Computed values

Hg2MoO4·H2O in P-1, spin-unpolarized | r2SCAN+rVV10 | formation enthalpy: -1.25 eV/atom
B2 IrAl in Pm-3m, -1.5% biaxial strain in the (001) plane, other dimensions held | PET-OMat-S (machine-learned potential) | lowest zone-center optical phonon frequency (negative if imaginary): 299.2 cm⁻¹
Hf4Nb2O13 in P-1 | DFT (PBE) | D_calc: 5.90 g/cm³ | decomposition energy ΔEd (compound minus competing phases): 174 meV/atom | cohesive energy: 7.22 eV/atom
LaMgAlS4 in Ama2 | a hybrid's calculation of manganese's light (HSE06 ΔSCF on r2SCAN+U's structure, scaled to measurement) | luminescence energy of divalent manganese: 1.81 eV
perovskite SrHfS3 in Pnma | hybrid DFT (HSE06) | calculated band gap: 2.32 eV
ErPt2B2C in I4/mmm | PBEsol with the coupling to phonons | electronic heat capacity coefficient γel: 14.45 mJ/(mol K²)
Sr2SnGeO6 in I4/m | DFT (r2SCAN) | electron band mass: 0.29 m_e
Li2Pd3SeO8 in R-3m | r2SCAN+rVV10 | formation enthalpy: -0.88 eV/atom
RbNiO2 in I-42d | r2SCAN+U | calculated band gap: 1.78 eV
β-WB in Cmcm | linear response in PBEsol | λep: 0.67
ZnCrO4 in Cmcm | r2SCAN+rVV10 | formation enthalpy: -1.81 eV/atom
ErFe2B2 in I4/mmm | DFT (PBE) | incompressibility: 122 GPa